Calculated properties

compound  symmetry  system  method  remark  result  experimental value
cubic BaSnO3  Pm-3m  interstitial Sn  r2SCAN with HSE06 band edges  further charges may be stable  (+4/+3) thermodynamic transition level above the valence band edge 1.54 eV; (+3/+2) thermodynamic transition level above the valence band edge 2.00 eV; (+3/+2) thermodynamic transition level below the conduction band edge 0.51 eV; (+2/+1) thermodynamic transition level below the conduction band edge 0.03 eV; (+1/0) thermodynamic transition level above the valence band edge 2.50 eV  -
Ti-Zn-In compound Ti6ZnIn  P4/mmm, tetragonal  -  r2SCAN  -  mean Bader atomic volume of titanium 14.7 Å³; mean Bader atomic volume of zinc 21.8 Å³; mean Bader atomic volume of indium 26.8 Å³  -
Pd-Ni-In compound PdNi2In  P4/mmm, tetragonal  -  r2SCAN  -  net spin moment 0.2 μB/atom  -
Rb2SiF6  Fm-3m, cubic  CB electrons  r2SCAN + spin-orbit coupling  -  peak τ-scaled power factor σS²/τ at 300 K 3.1 ×10¹⁰ W/(m K² s); peak τ-scaled power factor σS²/τ at 600 K 8.6 ×10¹⁰ W/(m K² s); peak τ-scaled power factor σS²/τ at 900 K 16 ×10¹⁰ W/(m K² s)  -
Im-3m V(100) on I41/amd Mg2NF(001)  -  -  r2SCAN+rVV10 with HSE06 band edges  this method failed a lab check: a barrier's change between two metals on one substrate  n-SBH 0.418 eV; p-SBH 3.25 eV  -
Sr2ZnAsP  Cmc2_1, orthorhombic  hole carriers  HSE06 + spin-orbit coupling  -  900 K Seebeck coefficient when doped to 1e+18 carriers per cubic centimeter 614 uV/K; 900 K Seebeck coefficient when doped to 1e+19 carriers per cubic centimeter 418 uV/K; 900 K Seebeck coefficient when doped to 1e+20 carriers per cubic centimeter 236 uV/K; 900 K Seebeck coefficient when doped to 1e+21 carriers per cubic centimeter 100 uV/K  -
NH4PO2N2H4  P2_1/c, monoclinic  -  r2SCAN+rVV10  -  bandgap pressure coefficient α_P 136 meV/GPa; calculated hydrostatic deformation potential of the gap (dE_g/dlnV) -3.19 eV; calculated direct-gap volume deformation potential a_V -3.19 eV; K 23.5 GPa  -
α-Sr3(PO4)2  R-3m, rhombohedral  C_O, 6c (0, 0, 0.33)  r2SCAN with HSE06 band edges  further charges may be stable  PL FWHM (300 K, hole capture, initial charge -1) 0.77 eV  -
Si2N2O(100)/AgScO2(0001) stack  -  -  r2SCAN+rVV10  -  shortest interfacial contact distance 2.11 angstrom  -
Ni2NbSn  Fm-3m  -  PBE+D3  -  volume per atom 14 Å³/atom  volume = 14.58 Å³/atom (diffraction)
Ca4Sn4Te7Se  P4mm, tetragonal  -  r2SCAN  -  ρ_calc 5.22 g/cm^3; signed distance to the hull of all other phases (positive above) 39 meV atom⁻¹; cohesion energy 3.59 eV atom⁻¹  -
GaTi2SbO8  P2/m, monoclinic  -  r2SCANh  -  calculated smallest direct gap 3.35 eV; calculated E_gap with SO coupling 3.35 eV; ρ_calc 5.43 g/cm^3; signed distance to the hull of all other phases (positive above) 14 meV atom⁻¹  -